formula	symmetry	measured	theory	α$_a$ (300 K) [×10⁻⁶ K⁻¹]	linear thermal expansion coefficient α$_b$ at 300 K [×10⁻⁶ K⁻¹]	axial thermal expansivity α$_c$ at 300 K [×10⁻⁶ K⁻¹]
MgNiGe	Pnma	-	r²SCAN	15.0	14.2	13.2
P$_2$Te$_2$O$_9$	Cc	-	r²SCAN	4.1	9.9	13.6
D0a MoNi$_3$	-	-	r²SCAN	8.2	11.3	6.7
AlB2-type TiB2	P6/mmm	linear thermal expansion coefficient = 6.63 10⁻⁶/K (polycrystal, in the basal plane, 298 to 1023 K, high-temperature X-ray diffraction), linear thermal expansion coefficient = 8.65 10⁻⁶/K (along c, 300 to 1000 K, X-ray diffraction)	r²SCAN	3.8	3.8	7.4
Ta$_6$Zn$_7$	R-3m	-	r²SCAN	7.7	7.7	10.8
Y$_2$MgCu$_2$	P4/mbm	-	r²SCAN	7.6	7.6	26.0
W$_3$MoSe$_8$	P-6m2	-	r²SCAN+rVV10	6.6	6.6	9.9
Ag2MgSnS4	I-4	-	r²SCAN	9.2	9.2	-1.2